Computed values

| compound | space group | system | method | cell volume per atom [Å3/atom] | experimental value |
|---|---|---|---|---|---|
| KMo3Te9 | Cm | - | r²SCAN+rVV10 | 30.4 | - |
| BaLa2BeO5 | I4/mcm | - | DFT-r2SCAN | 14.0 | BaLa2BeO5 (P21/c): volume 14.01 Å³/atom (diffraction) |
| BaLa2Au3Si3 | P-6m2 | - | DFT-PBE | 24.8 | - |
| fluorite-type GeO2 | - | - | MACE-MPA-0 (machine-learned potential) | 9.3 | GeO2 (P42/mnm): volume 9.26 Å³/atom (diffraction) |
| PtO2 | C2/m | - | DFT-r2SCAN | 11.7 | - |
| Ta2Be2C3 | R-3m | - | DFT-r2SCAN | 9.3 | - |
| ScAlN2 | P3m1 | under biaxial strain of -3% in the (0001) plane | LAK | 12.2 | - |
| ZnCoO2 | Pmc21 | - | r²SCAN+U | 11.9 | - |
| NiSn2 | Pa-3 | - | DFT-PBE | 21.4 | - |
| IrO3 | Cmcm | - | vdW-DF3-opt2 | 12.0 | - |
| KAg4GaSe4 | P-42m | - | DFT-r2SCAN | 29.8 | - |
| WCo2Al | P4/mmm | - | DFT-r2SCAN | 12.0 | - |